{"formula": "fcc hafnium", "experiment": "Hf (P63/mmc): shear modulus = 54.7 GPa (298 K, ultrasonic interferometry), Poisson's ratio = 0.29 (298 K); Hf (alpha, hcp, P63/mmc): Young's modulus = 137 GPa (293 K)", "xc": "PET-MAD-S 1.6 (machine-learned potential)", "VRH shear modulus G [GPa]": 27.69, "modulus of elasticity (Hill average) [GPa]": 74.10, "elastic tensor component C11 [GPa]": 85.88, "elastic tensor component C12 [GPa]": 71.42, "elastic tensor component C44 [GPa]": 61.86, "Poisson's ratio from the Hill-averaged bulk and shear moduli": 0.338}
{"formula": "CrCl2 (chromous chloride)", "sg": "I4/mcm, tetragonal", "experiment": "CrCl2 (Pnnm): ordered moment = 3.68 μB (for Cr, 4.2 K)", "xc": "r²SCAN+U+rVV10", "largest atom-resolved magnetic moment [μB]": 3.34, "μ_0M_s [T]": 0.00, "energy of the lowest non-ferromagnetic order relative to the ferromagnetic state [meV per magnetic atom]": -51.1}
{"formula": "GdPt9", "sg": "R-3m, rhombohedral", "xc": "PBE", "crystal density [g cm⁻³]": 18.20, "formation energy with respect to competing phases [meV/atom]": 8, "E_coh [eV/atom]": 5.76, "DOS at E_F [per eV per atom]": 0.87}
{"formula": "RhPb6", "sg": "P4/mmm, tetragonal", "xc": "r²SCAN", "total magnetic moment per atom [μB per atom]": 0.00}
{"formula": "antipolar orthorhombic zirconium oxide", "xc": "r²SCAN", "total magnetic moment per atom [μB per atom]": 0.00}
{"formula": "PtSbP", "sg": "P213", "xc": "a calculation of effective masses (r²SCAN on HSE06+D3's structure, without spin-orbit coupling)", "hole effective mass in the lightest direction [m_e]": 0.22, "highest hole effective mass in any crystal direction [m_e]": 0.22, "VB1–VB2 splitting at the VBM [eV]": 0.98, "smallest splitting between the lowest and next conduction bands near the conduction band minimum [eV]": 0.00, "smallest energy separation to the next band among states near the valence band maximum [eV]": 0.71, "r2SCAN limited electron DOS effective mass [m_e]": 3.70}
{"formula": "Al3P2N", "sg": "Imm2, orthorhombic", "xc": "LDA", "lowest optical-branch frequency at the BZ center (negative for an imaginary mode) [cm^-1]": 141.7}
{"formula": "AlBP2", "sg": "P3m1, trigonal", "case": "+1% biaxial strain in the (11-20) plane, other dimensions held", "xc": "PBEsol", "strain-induced change in total energy [meV/atom]": 2.842, "average in-plane normal stress (+ tensile, − compressive) [GPa]": 2.852}
{"formula": "VCrAs2", "sg": "Pnnm, orthorhombic", "case": "double counting: fixed, kelvin: 600", "xc": "PBEsol+DMFT at 600 K with a fixed double counting, paramagnetic", "DMFT-calculated electronic gap of the paramagnet [eV]": 0.0, "local magnetic moment at long times in dynamical mean-field theory [μB]": 2.7, "DMFT local moment μ_loc (instantaneous) [μB]": 3.14}
{"formula": "CsPb3O6", "sg": "Cm", "xc": "r²SCAN", "total magnetic moment per atom [μB per atom]": 0.00}
{"formula": "Co3F8", "sg": "C2/m", "xc": "r²SCAN+U", "formation energy from the elements [eV/atom]": -2.17}
{"formula": "zinc-blende aluminum arsenide", "case": "+1.6% uniaxial strain along [001]", "experiment": "unstrained AlAs (F-43m): thermal conductivity = 0.8 W/(cm K), or 80 W/(m K) (300 K), thermal conductivity = 0.91 W/(cm K), or 91 W/(m K); unstrained AlAs (sphalerite, F-43m): thermal conductivity = 84 W/(m K) (300 K)", "xc": "PBEsol", "lowest optical-branch frequency at the BZ center (negative for an imaginary mode) [cm^-1]": 350.3, "orientation-averaged phonon thermal conductivity at 300 K [W/m·K]": 72.92, "300 K lattice thermal conductivity (LTC) transverse to the c axis [W/m·K]": 71.93, "lattice contribution to the c-axis thermal conductivity at 300 K [W/m·K]": 74.90, "isotopically pure lattice thermal conductivity κ_pure at 300 K, averaged over x, y and z [W/m·K]": 72.92}